{"formula": "paramontroseite vanadium(IV) oxide", "sg": "Pnma, #62", "case": "(010) plane strained biaxially by +1.2%", "xc": "DFT (PBEsol)", "atomic volume [Å³/atom]": 11, "expt.": "unstrained VO2 (Pnma): volume 11.21 Å³/atom (diffraction)"}